Computed values

hybrid DFT (HSE06) predicts that SbAsO4 in P21/m has a calculated direct band gap of 4.91 eV.
hybrid DFT (HSE06) gives Cu2CdSiSe2S2 in Fmm2 a calculated direct band gap of 1.90 eV and a calculated electronic band gap Eg with SOC included of 1.89 eV.
hybrid DFT (HSE06) gives Li2CuRuF8 in Cmmm a calculated direct band gap of 2.79 eV.
hybrid DFT (HSE06) predicts that MnAl2TeO8 in Cmmm has a calculated direct band gap of 3.01 eV and a calculated electronic band gap Eg with SOC included of 2.95 eV.
HSEsol gives InAl(BO3)2 in R-3 a calculated direct band gap of 6.26 eV, a ρ of 4.83 g/cc and a decomposition energy (negative if stable) of -5 meV/atom.
hybrid DFT (HSE06) gives Ba2GdGaS5 in P-1 a calculated direct band gap of 3.24 eV.
hybrid DFT (HSE06) predicts that MgSnAsP in Cc has a calculated direct band gap of 1.65 eV, a ρ of 3.94 g/cc and a decomposition energy (negative if stable) of 2 meV/atom.
DFT (r2SCAN) predicts that SrEuGe2N4 in I-4 has a calculated direct band gap of 0.76 eV.
hybrid DFT (HSE06) predicts that Na2CaPbCl8 in P2/m has a calculated direct band gap of 1.86 eV, a calculated electronic band gap Eg with SOC included of 1.83 eV and a calculated minimum direct band gap with spin-orbit coupling of 1.89 eV.
hybrid DFT (HSE06) gives cobalt phosphoselenide in P21/c a calculated direct band gap of 1.53 eV and a calculated electronic band gap Eg with SOC included of 0.94 eV.
hybrid DFT (HSE06) gives Ca3P4O13 in C2/c a calculated direct band gap of 7.26 eV and a calculated electronic band gap Eg with SOC included of 7.23 eV.
hybrid DFT (HSE06) predicts that C14H10Cl2Fe2O4Si in C2/c has a calculated direct band gap of 4.43 eV and a calculated electronic band gap Eg with SOC included of 4.39 eV.
hybrid DFT (HSE06) predicts that wurtzite aluminum antimonide has a calculated direct band gap of 1.62 eV. As measured, AlSb (zincblende, F-43m) has a smallest direct gap of 2.22 eV (298 K, electroreflectance).
GW (G0W0@r2SCAN) predicts that Mg(NO3)2 in Pa-3 has a calculated direct band gap of 8.35 eV, a Z_VBM of 0.79 and a quasi-particle pole strength at the conduction band bottom of 0.82.
hybrid DFT (HSE06) predicts that C12H10Br2CdN4S2 in C2/c has a calculated direct band gap of 2.22 eV and a calculated electronic band gap Eg with SOC included of 2.16 eV.
hybrid DFT (HSE06) predicts that Rb3NdY2S6 in C2/m (remark: 4f levels left out) has a calculated direct band gap of 3.55 eV.
GW (G0W0@r2SCAN) predicts that orthorhombic SrPbO3 in Pnma has a calculated direct band gap of 1.57 eV, a Z_VBM of 0.72, a quasi-particle pole strength at the conduction band bottom of 0.75, a calculated electronic band gap Eg with SOC included of 1.56 eV and a calculated minimum direct band gap with spin-orbit coupling of 1.56 eV. In the lab, it shows a band gap of 1.76 eV (optical).
hybrid DFT (HSE06) gives Ag3UI2Cl6 in C2/m a calculated direct band gap of 1.92 eV.
hybrid DFT (HSE06) predicts that Mn8O13F3 in P1 has a calculated direct band gap of 0.12 eV.
DFT (r2SCAN) gives Rb2CeU3O12 in R-3m a calculated direct band gap of 2.10 eV and a calculated electronic band gap Eg with SOC included of 1.74 eV.
hybrid DFT (HSE06) predicts that yttrium oxyselenide in P-3m1 has a calculated direct band gap of 3.42 eV.
hybrid DFT (HSE06) gives Na4Au2BiP in Amm2 a calculated direct band gap of 0.73 eV, a calculated electronic band gap Eg with SOC included of 0.48 eV and a calculated minimum direct band gap with spin-orbit coupling of 0.48 eV.
hybrid DFT (HSE06) gives V2Te9 in C2/c a calculated direct band gap of 0.92 eV and a calculated electronic band gap Eg with SOC included of 0.78 eV.
hybrid DFT (HSE06) gives AlIrF6 in R-3 a calculated direct band gap of 4.56 eV, a calculated electronic band gap Eg with SOC included of 4.23 eV and a calculated minimum direct band gap with spin-orbit coupling of 4.33 eV.